BaGaNi (space group P213) was studied in DFT (r2SCAN), where its spectral position of the reflectivity minimum equals 420 nm and its dip reflectivity R_dip equals 38 %.
Free holes in CaP2Sr2 (space group Cmc21) was studied in r2SCAN + SOC, where its maximum S²σ/τ at 300 K equals 6.9 ×10¹⁰ W/(m K² s), its maximum S²σ/τ at 600 K equals 15 ×10¹⁰ W/(m K² s) and its maximum S²σ/τ at 900 K equals 20 ×10¹⁰ W/(m K² s).
Within DFT (r2SCAN), the (001) face of Ca2IrMgO6 (space group P21/c) (remark: may be polar) is found to have a specific surface energy of 1.44 J m⁻².
Ta2MoWN4 (space group Amm2) was studied in DFT (PBEsol), where its mean atomic volume equals 10.3 Å^3/atom.
W4Nb3Mo (space group Cm) (+1.5% biaxial strain in the (001) plane, other dimensions held) was studied in PET-MAD-S 1.6 (machine-learned potential), where its strain energy equals 9.659 meV atom⁻¹ and its ⟨σ∥⟩ (tension positive) equals 5.997 GPa.
Within r2SCAN+U, Bi2NiO6Pt (space group R3) (at 600 K) is found to have a κ_lat of 2.5 W/(m·K), a lattice thermal conductivity without isotope scattering of 2.5 W/(m·K), a lattice thermal conductivity at a crystallite size of 100 nm of 1.9 W/(m·K), a lattice thermal diffusivity αL of 0.81 mm²/s, an isochoric volumetric heat capacity of 3.12 MJ/(m³ K) and a heat-capacity-weighted anharmonic phonon linewidth as a percentage of frequency of 7.5.
Electrons in Pb4ZrTi3O12 (space group I4mm) was studied in r2SCAN + SOC, where its Seebeck coefficient at 300 K and a carrier concentration of 1e+18 cm⁻³ equals -616 uV/K, its Seebeck coefficient at 300 K and a carrier concentration of 1e+19 cm⁻³ equals -418 uV/K, its Seebeck coefficient at 300 K and a carrier concentration of 1e+20 cm⁻³ equals -220 uV/K and its Seebeck coefficient at 300 K and a carrier concentration of 1e+21 cm⁻³ equals -50 uV/K.
Within DFT (r2SCAN), Hf2WZn (space group P4/mmm) is found to have a formation energy per atom of -0.10 eV atom⁻¹.
Within SevenNet-0 (machine-learned potential), N3Ti2Y (space group I4/mmm) is found to have a lowest optical phonon frequency at Γ (imaginary shown as negative) of 154.1 1/cm.
Within DFT (r2SCAN), BIr6Pa2 (space group Fm-3m) is found to have a mean atomic volume of 15.8 Å^3/atom.
Bi2CaO6 (space group P-31m) (at 300 K) was studied in DFT (r2SCAN), where its ω at 50% κph accumulation (100 nm grains) equals 86 1/cm and its ω at 90% κph accumulation (100 nm grains) equals 215 1/cm.
AlF6NiTl (space group P312) was studied in r2SCAN+U, where its electric field gradient Vzz at Tl equals -9.29 ×10²¹ V/m², its quadrupole asymmetry parameter for thallium equals 0.00, its electric field gradient Vzz at Ni equals 0.84 ×10²¹ V/m², its quadrupole asymmetry parameter for nickel equals 0.00, its unsigned quadrupole coupling constant (QCC) of Ni equals 3.27 MHz and its highest-frequency Ni NQR line equals 1.64 MHz.
AgGaP2Se6 (space group P-31c) was studied in hybrid DFT (HSE06), where its computed minimum vertical gap between the valence and conduction bands equals 1.42 eV and its computed SOC-corrected band gap equals 1.36 eV. Experimentally, AgGaP2Se6 (α, orthorhombic, Pbca) has a band gap of 2.6 eV. Experimentally, AgGaP2Se6 (β, trigonal) has a band gap of 1.91 eV.
Within vdW-DF3-opt2, titanium ditelluride (TiTe2) (space group P63/mmc) is found to have a density of states within about 0.2 eV of the Fermi energy of 0.797 states/eV per atom.
Cd2Cl9MgRb3 (space group P-3m1) was studied in r2SCAN+rVV10, where its electron effective mass equals 0.33 m_0.
Within r2SCAN+rVV10 with HSE06 band edges, the MoP(10-11)/TiO2(100) (P42/mnm) contact (remark: this method failed a lab check: a barrier's change between two metals on one substrate) is found to have a Schottky barrier to the conduction band of 0.52 eV and a Schottky barrier to the valence band of 2.85 eV.
Within a fit to the RPA's screening (on r2SCAN's bands), zinc-blende silver iodide is found to have a screening wave vector of 1.18 Å⁻¹.
Within revPBE+D3, strontium tetraborate (SrB4O7) (space group Pmn21) is found to have a unit-cell parameter a of 10.751 Å, a b of 4.445 Å and a cell parameter along the c axis of 4.256 Å. Experiment gives it a = 10.711, b = 4.427, c = 4.235 Å (diffraction, on the paper's own axes).
Within DFT (r2SCAN), Y2ScCSb (space group P4/mmm) is found to have an average Bader volume per Y atom of 16.5 Å³, an average Bader volume per Sc atom of 12.9 Å³, an average Bader volume per C atom of 18.9 Å³ and an average Bader volume per Sb atom of 43.2 Å³.
Within r2SCAN+rVV10, C10H11N3O3 (space group Cc) is found to have a bulk modulus B0 of 15 GPa.
Within hybrid DFT (HSE06), ordered Zr0.5Ti0.5Se2 (space group P-1) (remark: doubtful: this method may have relaxed the cell to another structure than the given one) is found to have a computed Eg of 0.99 eV.
BiGdLi4O6 (space group C2) was studied in DFT (r2SCAN), where its mean atomic volume equals 11.4 Å^3/atom.
Within DFT (r2SCAN), Mo5V2 (space group C2/m) is found to have an electron-phonon coupling parameter λep of 0.27, a relative contribution of the three lowest phonon branches to λ of 17 %, a SC transition temperature (Tc) of 0.00 K, a Tc (anisotropic) of 0.00 K, an electronic heat capacity coefficient renormalised by electron-phonon coupling of 11 mJ/(K² mol of formula units) and a N(EF) for both spins of 0.52 per eV per atom.
Within mTASK, ordered Mg0.2Zn0.8Se0.8Te0.2 (space group Cm) is found to have a computed Eg of 2.95 eV.
Within r2SCAN+rVV10, C10H9Cl4N3Pt (space group P21/m) is found to have a H 1s electron count per atom (filled states) of 0.6, a VBM-referenced center of mass of the occupied H 1s partial DOS of -6.27 eV, a Cl 3p electron count per atom (filled states) of 5.4 and a VBM-referenced center of mass of the occupied Cl 3p partial DOS of -2.26 eV.
Holes in TmAgTe2 (space group P-421m) was studied in hybrid DFT (HSE06), where its Seebeck coefficient at 900 K and a carrier concentration of 1e+18 cm⁻³ equals 568 uV/K, its Seebeck coefficient at 900 K and a carrier concentration of 1e+19 cm⁻³ equals 374 uV/K, its Seebeck coefficient at 900 K and a carrier concentration of 1e+20 cm⁻³ equals 210 uV/K and its Seebeck coefficient at 900 K and a carrier concentration of 1e+21 cm⁻³ equals 117 uV/K.
Within r2SCAN + SOC, C12H9Cl3N2Sn (space group P-1) is found to have a SOC-induced valence-band spin splitting of 0.00 meV, a spin-splitting coefficient αVB of 0.00 eV Å, a magnitude of the conduction-band spin splitting of 0.00 meV and a spin-splitting coefficient αCB of 0.00 eV Å.
Within DFT (PBEsol), the (100) face of Cd2SeTe2Zn (space group Cmc21) (6.6 Å film) is found to have a specific surface energy of 0.30 J m⁻².
The (010) face of AuInTe3Zr (space group P21/m) (6.1 Å film) was studied in DFT (r2SCAN) (remark: doubtful: it includes the strain energy of another functional's geometry), where its specific surface energy equals 0.36 J m⁻².
A v_{Sb} center in Ba2DyO6Sb (space group Fm-3m) (in the growth that favours it most) was studied in r2SCAN with HSE06 band edges, where its defect formation energy of the +3 charge state for EF at the valence band edge equals 2.74 eV, its defect formation energy of the +2 charge state for EF at the valence band edge equals 4.03 eV, its defect formation energy of the 0 charge state for EF at the valence band edge equals 7.23 eV, its defect formation energy of the -1 charge state for EF at the valence band edge equals 8.88 eV and its defect formation energy of the -2 charge state for EF at the valence band edge equals 11.47 eV.
CuSe2Te (space group Cm) was studied in hybrid DFT (HSE06), where its computed Eg equals 0.00 eV.
Within DFT (r2SCAN), Y2RhAuIn4 (space group Amm2) is found to have a reflectance (λ = 450 nm) of 51 %, a reflectance (λ = 550 nm) of 51 %, a reflectance (λ = 633 nm) of 56 % and a reflectance (λ = 650 nm) of 57 %.